DFT results

According to r2SCAN, KLi3Pa4O12 (potassium lithium protactinium oxide) (Im-3) has an electrons per atom (filled shells, K 3p) of 5.9, a band centre from the valence band top (filled shells, K 3p) of -11.68 eV, an electrons per atom (filled shells, Pa 6d) of 1.6, a band centre from the valence band top (filled shells, Pa 6d) of -2.70 eV, an electrons per atom (filled shells, Pa 5f) of 1.5 and a band centre from the valence band top (filled shells, Pa 5f) of -1.43 eV.
According to r2SCAN, PbScO2F (P4mm) has a hole mass (in the ab plane) of 1.5 m_e and a hole mass (along c) of 0.84 m_e.
According to r²SCAN+rVV10, Cu(111)/PtIn2(111), fit 2 has a work of separation of 2.12 J/m², a shortest distance across of 2.46 Å and a contact potential of 0.682 eV.
According to r2SCAN, SrS (strontium sulfide) (P6_3/mmc) has a density of 3.60 g/cm³ and a cohesive energy of 4.72 eV/atom. Measurements on SrS (Fm-3m) find a cohesive energy of 226 kcal/mol (298 K). Measurements on SrS (cubic, Fm-3m) find a density of 3.7 g/cm³ (288 K).
According to r2SCAN, ThB12 (thorium boride) (Fm-3m) has a volume of 8.4 Å³/atom.
At the r2SCAN level, CuAgAu2 (P4/mmm) shows an interband ε2 (3 eV) of 8.6 and an interband ε2 (5 eV) of 4.4.
According to r²SCAN+rVV10, the Ge3 In2 S2 Si1 (11-20) surface (P3m1) has a surface energy of 1.05 J/m2.
At the r²SCAN+U level, KV4O10 (Cmcm) shows an energy of formation of -2.38 eV/atom.
At the PBEsol+DMFT level, Ni5O8 (nickel oxide) (C2/m) (remark: not the ground state) shows a largest lasting moment of a d shell in the paramagnet of 1.758 μB and a largest instantaneous moment of a d shell of 1.859 μB.
According to the study of doping limits (r²SCAN, against HSE06's band edges), MgAl2Te4 (magnesium aluminum telluride) (I-4) has a n-type doping limit below the conduction-band bottom of 0.76 eV and a p-type doping limit above the valence-band top of 0.71 eV.
According to r2SCAN, intermetallic SmAuIn (P-62m) has an interband ε2 (3 eV) of 20 and an interband ε2 (5 eV) of 6.3.
According to r2SCAN, intermetallic Y3IrSn (Cmcm) has a wavelength (dip in reflectance) of 420 nm and a reflectance (dip in reflectance) of 40 %.
At the r2SCAN level, intermetallic Ca3Zn9Ga2 (Immm) shows a plasma frequency of 4.89 eV, a rms Fermi velocity of 7.15 ×10⁵ m/s, a resistivity times mean free path of 15.5 ×10⁻¹⁶ Ω m², a lowest plasma frequency of 4.31 eV, a highest plasma frequency of 5.62 eV and a resistivity times mean free path along best axis of 12.0 ×10⁻¹⁶ Ω m².
At the r²SCAN+rVV10 level, Mo(110)/ThN(110) shows a work of separation of 3.06 J/m², a shortest distance across of 2.02 Å and a contact potential of 1.66 eV.
According to r²SCAN + spin-orbit coupling, Mn2RuN (R3m) has an orbital moments (spins along [1 0.50 −0.02], N) of -0.002 μB.
At the r²SCAN with HSE06 band edges level, an interstitial H atom in F4 La2 S2 Sr1 (I4/mmm) (in the growth that favours it most) shows a formation energy with Fermi level at valence band top (charge -1) of 3.70 eV.
At the r2SCAN level, Al2 Ga4 P1 Sb5 (Cm) shows a computed band gap of 0.00 eV.
According to r2SCAN, Ac1 O8 P2 Sc1 (P-3m1) has a mean electron mass of 1.20 m_e.
At the r²SCAN+rVV10 with HSE06 band edges level, a P-site vacancy in Sr2ZnBiP (strontium zinc bismuth phosphide) (P2_1/m) (in the growth that favours it most) (remark: further charges may be stable) shows a formation energy with Fermi level in mid gap of 1.31 eV.
According to r2SCAN, B2 C1 Gd1 Ni2 (I4/mmm) has a net moment of 1.21 μB/atom. As measured, it has a saturation moment per atom of 1.2 μB (single crystal, in a saturating field, 1.5 K, extraction magnetometry).
At the r2SCAN level, intermetallic Ti2Pd3Au (P4mm) shows a resistivity times mean free path along worst axis of 33.9 ×10⁻¹⁶ Ω m².
According to r2SCAN, Sr4PtO6 (R-3c) has a shear modulus of 55 GPa and a Young's modulus of 140 GPa.
At the LDA+U level, Mg1 O10 P2 V2 (C2/m) (+2% uniaxial strain along [010]) shows a net moment of 0.13 μB/atom.
At the r²SCAN+rVV10 level, MgZnTe2 (magnesium zinc telluride) (R3m) shows a bulk modulus of 44 GPa.